Compound; Space group; System; Functional; Computed energy band gap [eV]; measured
Rb8CmO6; P-1; -; hybrid DFT (HSE06); 1.7; -
rhombohedral RbEuO2; R-3m; -; hybrid DFT (HSE06); 3.2; -
orthorhombic AuZrTe2; Amm2; -; r2SCAN+rVV10; 0.0; -
Ga2Al3O8; C2/m; -; hybrid DFT (HSE06); 0.0; -
GaAl2N3; I-4m2; +2.4% uniaxial strain along [100], other dimensions held; hybrid DFT (HSE06); 4.3; GaAl2N3 (alloy, P63mc): band gap 4.87 eV (film, optical transmittance and reflectance)
Zn2CrWN4; P3m1; 1 + 1 superlattice; hybrid DFT (HSE06); 0.0; -
nadorite (PbSbO2Cl); -; -; GW (G0W0 from r2SCAN); 3.4; -
chalcopyrite CdGeP2; I-42d; on the r2SCAN structure; HISS; 2.1; band gap 1.72 eV (chalcopyrite, 298 K, direct)
orthorhombic Hf2ZrN; Cmmm; -; HISS; 0.0; -
tetragonal Ni12IrPt3; P4/mmm; -; DFT (r2SCAN); 0.0; -
rhombohedral TaMo3O8; R-3; at the lattice parameters of TaRu3O8; PBEsol+DMFT; 0.0; -
orthorhombic Pt2Cu; Cmcm; (001) slab, d_slab = 3.9 Å; hybrid DFT (HSE06); 0.0; -
orthorhombic Mn2CoGe3; Cmmm; -; DFT (r2SCAN); 0.0; -
rhombohedral RuAgF6; R-3; under uniaxial strain of -2.4% in the [0001] direction; PBEsol0; 3.0; -
C18H12CuS12; P-1; -0.75% biaxial strain in the (010) plane; r2SCAN+rVV10; 0.0; -
monoclinic Na2(OH)F; P21/m; -; hybrid DFT (HSE06); 5.6; -